Computed values

1. Sr2Ca2Mn3TiO12 (Pm): r2SCAN+U K0 188 GPa
2. Cu2HgSnTe2S2 (Fmm2, No. 42): r2SCAN+rVV10 wavelength of the reflectance dip 670 nm, reflectance R(λ_dip) 30 %
3. SrSeO3 (Pnma, No. 62): DFT-HSE06 optical dielectric constant 3.13, refractive index 1.77, optical birefringence 0.062, below-gap reflectance 0.077, electronic contribution to the polarizability 7.60 Å³ per formula unit
4. LaSb2 (P21/c): r2SCAN+rVV10 La 5d PDOS at EF (states/eV/La atom) 0.036, La 4f PDOS at EF (states/eV/La atom) 0.005, Sb 5s PDOS at EF (states/eV/Sb atom) 0.002, Sb 5p PDOS at EF (states/eV/Sb atom) 0.018
5. Ba3Hf2O5S2 (I4/mmm, No. 139), mobile holes (h⁺): HSE06+SOC absolute Seebeck coefficient S(T = 600 K) at doping level N = 1e+18 cm⁻³ 756 uV/K, absolute Seebeck coefficient S(T = 600 K) at doping level N = 1e+19 cm⁻³ 558 uV/K, absolute Seebeck coefficient S(T = 600 K) at doping level N = 1e+20 cm⁻³ 361 uV/K, absolute Seebeck coefficient S(T = 600 K) at doping level N = 1e+21 cm⁻³ 167 uV/K
6. zirconium platinum germanide (ZrPtGe) (Pnma, No. 62): DFT-r2SCAN (remark: metallic, and in good metals electrons carry most of the heat) B/G 2.06, P-wave velocity VP 5.09 km/s, transverse speed of sound 2.76 km/s, Debye velocity 3.08 km/s, TD 356 K, minimum phonon thermal conductivity 0.89 W/m·K
7. intermetallic MoNi7 (Fm-3m, No. 225): MACE-MPA-0 (machine-learned potential) isotropic aggregate VP 6.068 km/s, S-wave velocity of the polycrystalline material 3.102 km/s, Debye temperature derived from elastic moduli 459.3 K
8. Li2Ge3Br8 (C2/m, No. 12): r2SCAN+rVV10 n(Ge 4s) per atom summed over filled states 2.0, VBM-referenced center of mass of the occupied Ge 4s partial DOS -6.23 eV, n(Ge 4p) per atom summed over filled states 1.6, n(Br 4p) per atom summed over filled states 5.4, VBM-referenced center of mass of the occupied Br 4p partial DOS -2.48 eV
9. lanthanum scandium oxide (LaSc3O6) (Ia-3, No. 206): DFT-r2SCAN net magnetic moment μ 0.00 Bohr magnetons per atom
10. magnesium tin nitride (MgSnN2) (I-42d, No. 122), (110) surface, 3.4 Å thin film: TPSS (remark: doubtful: it includes the strain energy of another functional's geometry) γ_surf 1.50 J/m2
11. AgP2 (P21/c): DFT-HSE06 net magnetic moment μ 0.00 Bohr magnetons per atom
12. barium gallium oxide (Ba3GaO5) (I4/mcm, No. 140): DFT-HSE06 maximum absolute local magnetic moment on O (atomic-sphere integration) 0.84 μ_B
13. LaYCu2O2S2 (P4mm, No. 99), electron carriers: r2SCAN+SOC peak relaxation-time-normalized power factor at 300 K with S at least 100 μV K⁻¹ in absolute value 3.8 ×10¹⁰ W/(m K² s)
14. MnP-type PtGe (Pnma), at 300 K: DFT-r2SCAN median MFP of heat-carrying phonons 17 nm, median heat-carrier speed 1.7 km/s, median lifetime of heat-carrying phonons 9.2 ps
15. spinel CdIn2O4: r2SCAN+rVV10 modulus of rigidity (G) 46 GPa, Young's modulus E 126 GPa
16. iron palladium sulfide (Fe2PdS4) (P21/c, No. 14): HSE06+D3 calculated Eg^dir 2.32 eV, mass density 4.35 g/cm^3
17. La4O4Se2S (Amm2, No. 38), mobile holes (h⁺): r2SCAN+SOC absolute Seebeck coefficient S(T = 600 K) at doping level N = 1e+18 cm⁻³ 715 uV/K, absolute Seebeck coefficient S(T = 600 K) at doping level N = 1e+19 cm⁻³ 518 uV/K, absolute Seebeck coefficient S(T = 600 K) at doping level N = 1e+20 cm⁻³ 326 uV/K, absolute Seebeck coefficient S(T = 600 K) at doping level N = 1e+21 cm⁻³ 158 uV/K
18. bismuth indium selenide (Bi3InSe6) (R3m, No. 160): r2SCAN+rVV10 ΔEf -0.49 eV per atom
19. CaCrP2O7 (P-1, No. 2): r2SCAN+U energy above hull (E_hull) 15 meV per atom, mass density 3.29 g/cm^3
20. zircon-type ScVO4: DFT-r2SCAN calculated band gap 3.01 eV; vs experimental value: optical gap = 3.49 eV (77 K, lowest band of the luminescence excitation spectrum)
21. calcium fluoride (CaF2) (Fm-3m, No. 225), uniaxial [110] strain of +2%: DFT-PBEsol frequency of the lowest Γ-point optical mode (negative values denote imaginary frequencies) 228.4 cm-1, direction-averaged optical dielectric constant 2.319, long-wavelength refractive index n∞ averaged over polarisation directions 1.523; vs experimental value: unstrained CaF2 (Fm-3m): electronic permittivity = 2.05; unstrained CaF2 (fluorite, Fm-3m): refractive index = 1.43 (at 1000 nm)
22. RbKPoSe4 (Cm, No. 8): r2SCAN+rVV10 ΔEf -0.76 eV per atom
23. ytterbium yttrium vanadium oxide (YbYV2O8) (I-4m2, No. 119): DFT-r2SCAN ΔEf -3.18 eV per atom
24. Ga4SbAs3 (P-43m, No. 215), Ga-site vanadium, growth conditions most conducive to defect formation: r2SCAN+rVV10 with HSE06 band edges formation energy at the VBM for charge state +1 1.90 eV, formation energy at the VBM for charge state 0 1.38 eV, formation energy at the VBM for charge state -1 2.27 eV, formation energy at the VBM for charge state -2 3.96 eV